r²SCAN predicts that hexagonal Na3P (-1% biaxial strain in the (0001) plane) (remark: without LO-TO splitting) has a highest Γ-point phonon frequency of 250 cm-1.

r²SCAN gives KYGe4 in R-3m a net magnetic moment μ of 0.00 μB/atom.

rev-vdW-DF2 gives SnGeSb4Te8 in C2/m (remark: doubtful: the gap is so narrow that the bands may be crossed or inverted) a calculated band-gap energy of 0.12 eV.

r²SCAN+rVV10 gives Os3U3Sb4 in I-43d (no spin) a modulus of rigidity of 48.2 GPa and a Young's modulus of 131 GPa.

GGA-PBE predicts that CoFe2V in Fm-3m has a largest local moment of 2.14 μ_B, a saturation magnetization of 1.20 T and a magnitude of the spin polarisation of the Fermi-level density of states of 20 %.

r²SCAN gives PtIrW in Pnma a ρ of 21.19 g/cm³, a decomposition energy (negative if stable) of 75 meV atom⁻¹, a crystal binding energy relative to isolated atoms of 7.21 eV per atom and a N(EF) of 0.69 per eV per atom.

LDA predicts that ordered LiCl0.5I0.5 in R-3m (-1.2% biaxial strain in the (10-10) plane) has a ΔE vs. the undeformed cell of 1.302 meV atom⁻¹ and a ⟨σ∥⟩ (tension positive) of -0.770 GPa.

r²SCAN predicts that CuCrO5P in C2/c has a ρ of 4.36 g/cm³ and a crystal binding energy relative to isolated atoms of 5.14 eV per atom.

In the lab, unstrained BP (zincblende, F-43m) shows a density of 2.9693 g/cm³. GGA-PBEsol predicts that zinc-blende BP (+1.5% biaxial strain in the (110) plane) has a ρ of 2.927 g/cm³, a ⟨dNN⟩ of 1.967 Å, a smallest first-neighbour distance of phosphorus of 1.967 Å, a longest P–neighbour distance in the first coordination sphere of 1.983 Å and an out-of-plane strain ε⊥ for the (110) orientation of -0.363 %.

r²SCAN predicts that AlLa2Ca in Cmcm has a ρ of 4.59 g/cm³, a crystal binding energy relative to isolated atoms of 3.58 eV per atom and a N(EF) of 0.76 per eV per atom.

GGA-PBEsol predicts that NbAlCP in P3m1 has a mean atomic volume of 15.8 Å3/atom.

r²SCAN predicts that spinel Sn3N4 has a lowest q = 0 optical phonon frequency ν_opt (minus sign if imaginary) of 106.2 cm-1.

When unstrained BN (F-43m) is measured, the volume is 5.91 Å³/atom (diffraction). GGA-PBE predicts that cubic BN (-1.5% biaxial strain in the (001) plane) has a mean atomic volume of 5.9 Å3/atom.

In experiments on HgTe (F-43m) at ambient pressure, the band gap is 0 eV (a semimetal, at an unstated temperature). optB88-vdW gives zinc-blende HgTe (at 2 GPa) a calculated band-gap energy of 0.00 eV.

r²SCAN gives YGe3 in Cmcm a signed spin polarisation of the current (majority +, minority −) of 0.0 %, a ħω_p (minimum over directions) of 2.77 eV, an ωp (maximum over directions) of 6.24 eV, an electron mean free path–resistivity product λρ_0 of 16.6 10⁻¹⁶ Ω m², a lowest principal value of the ρλ tensor of 12.2 10⁻¹⁶ Ω m² and a highest ρλ among the transport axes of 41.3 10⁻¹⁶ Ω m².

r²SCAN gives AlIr3Zr2 in R-3m an E_f of -0.96 eV per atom.

r²SCAN+rVV10 predicts that Ca2N in P-3m1 has a ρ of 2.19 g/cm³, a decomposition energy (negative if stable) of -75 meV atom⁻¹, a crystal binding energy relative to isolated atoms of 4.00 eV per atom and a N(EF) of 0.25 per eV per atom.

r²SCAN gives Ta2Ti3Ge3 in P63/mcm a mean atomic volume of 16.7 Å3/atom.

Experiment gives ZnGa2Se4 (defective stannite, I-42m) a band gap of 2.44 eV (single crystal, 0 K, temperature-dependent optical absorption). HSE predicts that ZnGa2Se4 in P-42m has a calculated lowest direct bandgap of 2.24 eV.

GGA-PBE gives AgSeS8 in C2 a mean atomic volume of 32.6 Å3/atom.

r²SCAN+rVV10 gives Pb6MoO6(BO3)2 in Cmcm a mean atomic volume of 16.1 Å3/atom.

PBE+D3(BJ) gives a 2D sheet of ordered InSe0.75S0.25 in Cm (1 layer) an E_f of -0.45 eV per atom.

r²SCAN predicts that antiperovskite Fe3MnN has a largest local moment of 3.74 μ_B, a saturation magnetization of 2.41 T, a magnitude of the spin polarisation of the Fermi-level density of states of 69 % and an energy gain of the FM state over the most stable alternative spin configuration of 49 meV per magnetic atom.

Experiment gives ZrSiO4 (I41/amd) a density of 4.69 g/cm³ (zircon, 298 K). r²SCAN gives zircon (ZrSiO4) a ρ of 4.63 g/cm³, a decomposition energy (negative if stable) of -40 meV atom⁻¹ and a crystal binding energy relative to isolated atoms of 7.04 eV per atom.

GGA-PBE predicts that TaLuSr2O6 in P21/c has a calculated lowest direct bandgap of 3.79 eV.

r²SCAN+U+rVV10 gives LiMnO2 in Pnma a net magnetic moment μ of 0.00 μB/atom.

PET-OMAD-S (machine-learned potential) predicts that B2 AgMg in Pm-3m (+1.5% biaxial strain in the (001) plane) has a ΔE vs. the undeformed cell of 1.309 meV atom⁻¹ and a ⟨σ∥⟩ (tension positive) of 0.811 GPa.

LAK predicts that Pb3ScSe4 in Pm-3m has a calculated band-gap energy of 0.00 eV.

GGA-PBE predicts that NiSrSi3 in I4mm has a mean atomic volume of 17.3 Å3/atom.

r²SCAN+rVV10 gives Hg2CuCs2O4 in P-1 a calculated band-gap energy of 1.51 eV.

HSE predicts that Sr7Cl2F12 in P-6 has a calculated band-gap energy of 8.03 eV.

r²SCAN predicts that CaSiN2 in I-42d has a ρ of 3.33 g/cm³ and a crystal binding energy relative to isolated atoms of 5.51 eV per atom.